Calculated properties

| crystal | symmetry | case | theory | result | experiment |
|---|---|---|---|---|---|
| Ba3Sr2Ga2 | C2/m | - | r2SCAN | bare plasma frequency ωpl 1.42 eV; rms Fermi velocity ⟨v_F²⟩^(1/2) 2.12 ×10⁵ m/s; ρλ 56.0 ×10⁻¹⁶ Ω m²; minimum plasma energy ħω_p 1.27 eV; maximum plasma frequency 1.53 eV; ρ × λ (best axis) 52.0 ×10⁻¹⁶ Ω m² | - |
| C2H8Br3CuNO | P-1 | (011) surface, ending in Cu over OH, from the bulk band edges | HSE06 | valence band maximum below the vacuum level 7.23 eV | - |
| Zn3Mg3Se5Te | P3m1 | - | r2SCAN+SOC | E_form -1.05 eV/atom | - |
| GaAs(110)/CuGaSe2(110) | - | - | HSE06 | VBO (GaAs relative to CuGaSe2) 0.28 eV | - |
| Aurivillius-phase strontium bismuth niobium oxide | Cmc21 | Bi vacancy, under the most favorable growth conditions for the defect | r2SCAN with HSE06 band edges | defect formation energy E^f for a mid-gap Fermi level 3.03 eV | - |
| Sc4Pd2Cu3 | C2/m | - | r2SCAN | mean Bader charge on scandium atoms 1.52 e; mean Bader charge on palladium atoms -1.62 e; mean Bader charge on copper atoms -0.95 e | - |
| Ta4MoFe3 | I4/mmm | - | GAM | net magnetization 0.41 μB per atom | - |
| KIn2F7 | Immm | - | r2SCAN | 3p-projected electron count per K site in the occupied bands 6.0; K 3p-band center vs. VBM (occupied states) -9.34 eV; 5s-projected electron count per In site in the occupied bands 0.4; In 5s-band center vs. VBM (occupied states) -4.40 eV; 5p-projected electron count per In site in the occupied bands 0.5; In 5p-band center vs. VBM (occupied states) -2.68 eV | - |
| YFe6Zn6 | Immm | - | r2SCAN | PDOS(EF) of yttrium 4d orbitals per eV per atom of Y 1.11; PDOS(EF) of iron 3d orbitals per eV per atom of Fe 0.77; PDOS(EF) of zinc 3d orbitals per eV per atom of Zn 0.016 | - |
| Sc3PdO | - | slab cut parallel to the (100) plane, film thickness ~9 Å, plane indexed on the ordered lattice, Lu replacing the outermost Sc atoms | PBEsol | average nearest-neighbor distance 2.288 Å; distance between the outermost atomic planes 8.409 Å; nearest-neighbour distance from a substitution site to the rest of the slab 2.238 Å | - |
| WMoRuNi | Pmmm | - | AM05 | electronic density of states near the Fermi level (within about 0.2 eV) 0.584 states/eV per atom; Fermi velocity averaged over the Fermi surface 4.995 10⁵ m/s; isotropically averaged Drude plasma energy 6.137 eV; orientation-averaged ρλ product 7.901 10⁻¹⁶ Ω m² | - |
| sodium carbodiimide | C2/m | +2% (001) biaxial strain | HSE06 | calculated band gap 4.27 eV | - |
| beta-indium(II) selenide | P63/mmc | substitutional Ta impurity at the In site, sublattice concentration 1/16 | r2SCAN+rVV10 | calculated widest DOS gap near the Fermi level EF 0.272 eV; calculated occupied-unoccupied gap 0.154 eV | InSe (P63/mmc): band gap = 1.34 eV (as the energy of the lowest free exciton, at 17 K, by optical absorption, on a single crystal) |
| Mg2PdAu6 | C2/m | - | r2SCAN | elastic constant C11 163 GPa; elastic constant C12 119 GPa; elastic constant C13 108 GPa; elastic constant C22 154 GPa; elastic constant C23 119 GPa; elastic constant C33 167 GPa | - |
| YSc2GaN | P4/mmm | - | r2SCAN | shear modulus of elasticity 83.5 GPa; Young's modulus E 199 GPa; lateral contraction ratio ν 0.19; ρ 4.78 g cm⁻³; bulk modulus under hydrostatic loading 109 GPa; universal anisotropy index A^U 0.10 | - |
| SrAgZn2Sn | Imm2 | - | r2SCAN | elastic constant C11 106 GPa; elastic constant C13 44.1 GPa; elastic constant C22 100 GPa; elastic constant C23 43.9 GPa; elastic constant C33 87.6 GPa | - |
| Cu3AsSe2S2 | C2 | electron carriers | HSE06 + spin-orbit coupling | 300 K Seebeck coefficient when doped to 1e+18 carriers per cubic centimeter -402 uV/K; 300 K Seebeck coefficient when doped to 1e+19 carriers per cubic centimeter -230 uV/K; 300 K Seebeck coefficient when doped to 1e+20 carriers per cubic centimeter -85 uV/K; 300 K Seebeck coefficient when doped to 1e+21 carriers per cubic centimeter -27 uV/K | - |
| ordered Ba0.25Sr0.75O | Pm-3m | -1% (001) biaxial strain | HISS | lowest q = 0 optical phonon frequency ν_opt (minus sign if imaginary) 85.81 cm⁻¹ | - |
| NbIr(101)/Nb3Au(111) | - | - | r2SCAN+rVV10 | work of separation (WoS) 4.21 J m⁻²; shortest distance across the interface 2.47 Å; work function difference (NbIr minus Nb3Au) 0.397 eV | - |
| Cu3B7O13I | F-43c | - | r2SCAN+U | average copper spin moment with its induced spin polarisation included 1 μ_B | - |
| EuCo2Al9 | P6/mmm | - | r2SCAN | 5d-projected electron count per Eu site in the occupied bands 1.5; centroid of the occupied Eu 5d PDOS (EF = 0) -2.84 eV; 4f-projected electron count per Eu site in the occupied bands 6.9; centroid of the occupied Eu 4f PDOS (EF = 0) -0.42 eV; 3d-projected electron count per Co site in the occupied bands 8.1; centroid of the occupied Co 3d PDOS (EF = 0) -2.17 eV | - |
| YNiGe | Pnma | - | r2SCAN | E_form -0.83 eV/atom | - |
| SnO2 | P-3m1 | - | HSE06 | calculated band gap 3.81 eV | SnO2 (rutile, P42/mnm): band gap = 3.5 eV |
| HfSnSe3 | P21/m | - | r2SCAN+rVV10 | mh* (17° from a) 0.23 m_0; hole effective mass at 17° from the normal to the ab plane 0.77 m_0; effective hole mass parallel to b 0.96 m_0 | - |